Simulation summary

Crystal & Space group & Theory & Remark & Result & lab value \\
\hline
IrRuCoW & Pmmm & DFT (r2SCAN) & - & iridium 5d occupation number per atom 7.9; centroid of the occupied Ir 5d PDOS (E$_{F}$ = 0) -3.88 eV & - \\
Ga$_{2}$Ru$_{2}$Y & I4/mmm & DFT (r2SCAN) & - & bare conduction-electron plasma energy E$_{p}$ 4.38 eV; lowest unscreened intraband plasma energy over electric-field directions 2.00 eV; lowest volume plasmon energy E$_{p}$ 15.21 eV; −Re(ε)/Im(ε) at a wavelength of 633 nm 0.06; total solar absorptance of an opaque surface 39 %; T$_{vis}$ of a 10 nm film 20 % & - \\
BaZrO$_{3}$(100) (Pm$\bar{3}$m)/ZnGa$_{2}$O$_{4}$(100) (Fd$\bar{3}$m) interface & - & r²SCAN+rVV10 & - & separation work 1.86 J m⁻²; smallest cross-interface atomic separation 1.91 Å; interface dipole potential -2.08 eV & - \\
AuIn$_{2}$/Ge(110) interface & - & r²SCAN with HSE06 band edges & this method failed its lab check & electron injection barrier 0.66 eV; hole injection barrier 0.00 eV & - \\
ThLiNaBr$_{6}$ & P$\bar{3}$1c & r²SCAN+rVV10 & - & Bader partial charge averaged over Na sites 0.88 e; Bader partial charge averaged over Li sites 0.91 e; Bader partial charge averaged over Th sites 2.47 e; Bader partial charge averaged over Br sites -0.71 e & - \\
C$_{10}$H$_{15}$NO$_{2}$S & P2$_{1}$ & r²SCAN+rVV10 & - & H–O nearest-neighbor distance 1.00 Å; H–N nearest-neighbor distance 1.02 Å; C–H nearest-neighbor distance 1.08 Å; C–O nearest-neighbor distance 1.34 Å; minimum C–C interatomic distance 1.38 Å; O–S nearest-neighbor distance 1.46 Å & - \\
Ra3MoO6 & Fm-3m & DFT (r2SCAN) & - & theoretical E$_{gap}$ 2.4 eV & - \\
PtFe & P4/nmm & SevenNet-0 (machine-learned potential) & doubtful: it relaxed to a cell whose proportions differ from the given one's by over 8% & formation energy from the elements -0.2 eV per atom & PtFe (P4/mmm): formation enthalpy -45.9 kJ/mol, or -0.238 eV per atom \\